DFT results

When RhLaPO (P4/nmm) is calculated with hybrid DFT (HSE06), the calculated band gap is 0.00 eV.
We ran hybrid DFT (HSE06) on V₄Cs₂O₉ (I4̄2d) and found that its calculated band gap is 3.79 eV.
We ran TASK on La₂BaO₄ (Cmcm) and found that its calculated band gap is 4.06 eV.
When AlIn₄P₅ (I4̄) is calculated with hybrid DFT (HSE06), the calculated band gap is 1.87 eV. Experiment gives Al0.2In0.8P (P63mc) a band gap of 1.8 eV (nanostructure, 300 K, broad cathodoluminescence peak assigned to the shell).
We ran hybrid DFT (HSE06) on GaLu₂ (I4/mmm) and found that its calculated band gap is 0.00 eV.
When Cu₂Ca₂AsP (P6̄m2) is calculated with hybrid DFT (HSE06), the calculated band gap is 0.44 eV.
When Pd5Ag2Sb (I4/mmm) is calculated with DFT (PBEsol), the calculated band gap is 0.00 eV.
We ran DD-r2SCANH on Sn7GeAs8Se8 (P2) and found that its calculated band gap is 1.96 eV.
We ran rev-vdW-DF2 on B₂OS₂ (P6₃/mmc) and found that its calculated band gap is 3.11 eV.
We ran HSE06+D3 on C26H22O2N6S16 (P-1) and found that its calculated band gap is 0.98 eV.
When epsilon-V₄Ag₂O₁₁ is calculated with GW (G₀W₀@r2SCAN), the calculated band gap is 1.76 eV. In experiments on V4Ag2O11 (C2/m), the band gap is 2.1 eV (nanostructure, UV-vis absorption).
When Ba2Rh2Zn (Immm) is calculated with hybrid DFT (HSE06), the calculated band gap is 0.00 eV.
When HgAcO₆I (P312) (+3% (101̄0) biaxial strain, out-of-plane dimension fixed) is calculated with r2SCAN+rVV10, the calculated band gap is 1.81 eV.
We ran DFT (r2SCAN) on CaSn2S3 (P-3m1) and found that its calculated band gap is 0.68 eV.
When Hg₂Zn₃PbS₅Se (Cm) is calculated with hybrid DFT (HSE06), the calculated band gap is 1.54 eV.
When Bi₂SrS₆ (P3̄1m) is calculated with hybrid DFT (HSE06), the calculated band gap is 0.75 eV.
We ran an optimally tuned hybrid with spin-orbit coupling on MgGeP2 (I-42d) and found that its calculated band gap is 2.24 eV. As measured, MgGeP2 (sphalerite, F-43m) has a band gap of 2.0 eV.
We ran hybrid DFT (HSE06) on InAuGeSe₃ (Cmcm) and found that its calculated band gap is 0.87 eV.
We ran BEEF-vdW on Co₂Ti₂Dy (I4/mmm) (-1.5% axial strain in the [100] direction) and found that its calculated band gap is 0.00 eV.
We ran hybrid DFT (HSE06) on α-SrGeO₃ and found that its calculated band gap is 5.28 eV. Measurements on it find a band gap of 5.2 eV (optical transmission).
When InSb-IV (Cmcm) is calculated with hybrid DFT (HSE06), the calculated band gap is 0.00 eV. In experiments on InSb (sphalerite, F-43m), the band gap is 0.18 eV (at Γ).
We ran DFT (r2SCAN) on YScGe2 (Amm2) and found that its calculated band gap is 0.00 eV.
When the (101̄0) face of InAg₃Mg₂ (P3̄m1) (d_slab = 8.1 Å) is calculated with hybrid DFT (HSE06), the calculated band gap is 0.00 eV.
We ran hybrid DFT (HSE06) on Ba3GaN3 (P63/m) and found that its calculated band gap is 1.20 eV.
We ran hybrid DFT (HSE06) on CsRb2I2Br (I4/mmm) and found that its calculated band gap is 4.92 eV.
When Ti₂CeO₆ (P3̄1m) is calculated with hybrid DFT (HSE06), the calculated band gap is 3.44 eV. Experimentally, Ti2CeO6 (C2/m) has a band gap of 2.7 eV.
We ran hybrid DFT (HSE06) on Ga₄Mn (Im3̄m) (under +4.5% shear between [110] and [001]) (remark: not the ground state) and found that its calculated band gap is 0.00 eV. Experimentally, unstrained Ga4Mn (Im-3m) has a band gap of 0 eV (a metal, no gap).
When a sheet of orthorhombic SiP2 (Pnma) (1 layer) is calculated with HISS, the calculated band gap is 2.58 eV. Experimentally, bulk SiP2 (Pnma) has an optical gap of 2.06 eV (5.5 K, A-exciton photoluminescence).
When Co₃NiSe₄ (P4̄3m) is calculated with hybrid DFT (HSE06), the calculated band gap is 0.60 eV.
We ran hybrid DFT (HSE06) on SrGeSe₂ (Pnma) and found that its calculated band gap is 1.26 eV.
We ran hybrid DFT (HSE06) on Zn₂Cd₂MgSe₅ (R3m) (in the unit cell of MgCd₂Zn₂S₅) and found that its calculated band gap is 2.35 eV.
When Pb5Bi2OSe (P4/mmm) is calculated with DFT (LDA), the calculated band gap is 0.00 eV.